{"compound": "Cs3AgCd2Br8", "space_group": "P-3m1", "method": "r²SCAN+rVV10", "energy above the hull (EAH) [meV/atom]": 53, "atomisation energy per atom [eV/atom]": 2.80, "density ρ [g/cc]": 4.38}
{"compound": "LaIn2Bi3", "space_group": "Cmmm", "method": "r²SCAN+rVV10", "unscreened Drude plasma energy [eV]": 3.32, "lowest bare plasma energy over all polarisations [eV]": 2.75, "lowest plasmon energy [eV]": 11.61, "−ε′/ε″ (633 nm)": 0.53, "solar absorptance of an opaque sample [%]": 30, "visible light transmission (VLT) through a 10 nm film [%]": 18}
{"compound": "HfRuPtGa", "space_group": "I-4m2", "method": "r²SCAN", "single-crystal elastic constant C11 [GPa]": 281, "single-crystal elastic constant C12 [GPa]": 184, "single-crystal elastic constant C13 [GPa]": 165, "single-crystal elastic constant C33 [GPa]": 311, "single-crystal elastic constant C44 [GPa]": 92.2, "single-crystal elastic constant C66 [GPa]": 147}
{"compound": "Fe3Zn4", "space_group": "P6_3/m", "method": "r²SCAN", "average Bader volume of Fe [Å3]": 12.5, "average Bader volume of Zn [Å3]": 13.0}
{"compound": "YVSe4", "space_group": "P-1", "method": "r²SCAN+rVV10", "volume per atom [Å3/atom]": 27.5}
{"compound": "YCuAl(11-21) surface", "space_group": "P-62m", "system": "terminated by Al over Cu and, on the other side, terminated by 2 Cu over 2 Y", "method": "r²SCAN", "average surface energy of the two slab faces [J m-2]": 1.38, "mean direction-averaged surface stress (tensile positive) [N/m]": 1.0}
{"compound": "RhBi3", "space_group": "Pnma", "method": "r²SCAN+rVV10", "wavelength at the reflectance minimum [nm]": 440, "R at the reflectance dip [%]": 55}
{"compound": "SrCrP2O7", "space_group": "P21/c", "system": "(011) surface, ending in Sr over half a plane of O, Cr and O", "method": "r²SCAN+U", "specific surface energy [J m-2]": 0.78}
{"compound": "ScZrMo4", "space_group": "F-43m", "method": "a learned potential, on slabs that it relaxed and DFT didn't", "average surface energy of the equilibrium crystal shape from slabs relaxed with a machine-learned potential rather than DFT [J m-2]": 2.89, "Wulff area fraction of the main facet family from slabs relaxed with a machine-learning potential but not with DFT [%]": 48, "Wulff shape flatness (MLIP-relaxed slabs, no DFT relaxation)": 1, "elongation of the Wulff construction from slabs optimized with a machine learning interatomic potential but not with DFT": 1, "equilibrium morphology sphericity (slabs optimised by ML potential, not by DFT)": 0.99}
{"compound": "LuCd3", "space_group": "Cmcm", "method": "r²SCAN", "ratio of absorption cross-section to particle volume for a small sphere suspended in water at wavelengths of 400 to 700 nm [μm²/μm³]": 17, "ratio of absorption cross-section to particle volume for a small sphere suspended in water at wavelengths of 700 to 1350 nm [μm²/μm³]": 4.8}
{"compound": "HgP", "space_group": "R-3m", "method": "r²SCAN+rVV10", "bulk modulus [GPa]": 34}
{"compound": "SnGe4Si", "space_group": "P1", "system": "neutral Sn_Ge (site 3 of 8), 24-atom supercell", "method": "SCAN", "electronic DOS in a window of about ±0.4 eV centered on the Fermi energy [states/eV per atom]": 0.040}
{"compound": "orthorhombic Cs2SO4", "method": "r²SCAN, harmonic", "maximum Gamma-point phonon wavenumber with the LO-TO correction [cm-1]": 1152}
{"compound": "Ag5Se2F2", "space_group": "C2/m", "method": "r²SCAN", "single-crystal elastic constant C11 [GPa]": 60.7, "single-crystal elastic constant C12 [GPa]": 24.5, "single-crystal elastic constant C13 [GPa]": 48.9, "single-crystal elastic constant C22 [GPa]": 100, "single-crystal elastic constant C23 [GPa]": 44.0, "single-crystal elastic constant C33 [GPa]": 102}
{"compound": "C15 TiCo2", "space_group": "Fd-3m", "system": "Ga_Co, 25% Ga-doped", "method": "r²SCAN+SOC", "remark": "doubtful: the average over energy may be far from the value at the Fermi level itself, and can even change the other way", "electronic DOS in a window of about ±0.4 eV centered on the Fermi energy [states/eV per atom]": 1.154}
{"compound": "Bi-I", "system": "-0.8% isotropic strain within the (11-20) plane", "method": "mBEEF", "volume per atom [Å3/atom]": 34.4, "observed": "unstrained Bi (R-3m): volume 34.99 Å³/atom (4 K, diffraction)"}
{"compound": "bilayer with MoSeTe on top of WSe2", "method": "r²SCAN+rVV10 with HSE06 band edges", "electron barrier from the bottom layer into the top layer [eV]": 0.083}
{"compound": "BaRhZn2In", "space_group": "P4/mmm", "method": "r²SCAN", "unscreened Drude plasma energy [eV]": 2.99, "lowest plasmon energy [eV]": 11.50, "solar absorptance of an opaque sample [%]": 57, "visible light transmission (VLT) through a 10 nm film [%]": 28, "spectral extent of optical hyperbolicity [eV]": 0.00, "average interband contribution to Im(ε) in the 800–2500 nm range": 8.4}
{"compound": "beta-Dy2B4O9", "method": "r²SCAN", "valence-band separation E_v1 − E_v2 [eV]": 0.09}
{"compound": "La3Sn5", "space_group": "Cmcm", "method": "r²SCAN", "density of states at the Fermi level [per eV per atom]": 0.70}
{"compound": "CoIr4", "space_group": "R-3m", "method": "r²SCAN", "formation enthalpy [eV/atom]": 0.03}
{"compound": "V2WMo2(0001) surface", "space_group": "R-3m", "system": "4.4 Å thick film", "method": "HSE06", "calculated band-gap energy [eV]": 0.00}
{"compound": "Y3Zn", "space_group": "P4/mmm", "method": "r²SCAN", "volume per atom [Å3/atom]": 28.2}
{"compound": "BaTa2N4", "space_group": "Cc", "system": "hole transport", "method": "HSE06 with spin–orbit coupling", "thermoelectric power at 600 K and a carrier density of 1e+18 cm⁻³ [μV/K]": 739, "thermoelectric power at 600 K and a carrier density of 1e+19 cm⁻³ [μV/K]": 541, "thermoelectric power at 600 K and a carrier density of 1e+20 cm⁻³ [μV/K]": 344, "thermoelectric power at 600 K and a carrier density of 1e+21 cm⁻³ [μV/K]": 154}
{"compound": "α-Pt2Si", "system": "+1.2% isotropic strain within the (100) plane", "method": "PBEsol", "electronic DOS in a window of about ±0.2 eV centered on the Fermi energy [states/eV per atom]": 0.245, "mean Fermi velocity ⟨v_F⟩ [10⁵ m/s]": 10.79, "strain energy [meV/atom]": 3.341, "average of the two in-plane principal stresses (tension taken as positive) [GPa]": 2.781}
{"compound": "Zn2GeSe4", "space_group": "I-4", "method": "HSE06", "calculated band-gap energy [eV]": 2.02}
{"compound": "SrTiO3(110)/Bi2O2Se(103) interface", "method": "r²SCAN+rVV10 with HSE06 band edges", "hole barrier from the film into the substrate [eV]": -1.68}
{"compound": "Sr2ZrO4", "space_group": "Pbam", "method": "r²SCAN with HSE06 band edges", "remark": "only lower bounds", "p-type pinning energy E_pin(p) − E_VBM [eV]": 1.09, "n-type pinning energy below the conduction band minimum [eV]": 0.19}
{"compound": "Mn2TeO6", "space_group": "Pbcm", "method": "r²SCAN+U", "total magnetic moment per atom [μB/atom]": 0.89}
{"compound": "Rb2LaBiTe2S2", "space_group": "P2/m", "method": "r²SCAN+SOC", "orientationally averaged effective hole mass (harmonic average) [m₀]": 0.478}
{"compound": "ScTiIrO6", "space_group": "P-31c", "method": "r²SCAN", "remark": "has imaginary modes; may be too low, without LO-TO splitting", "maximum phonon frequency [cm-1]": 722}
{"compound": "K2Ac2Ti3O10", "space_group": "I4/mmm", "method": "r²SCAN", "m_e* [m₀]": 0.70}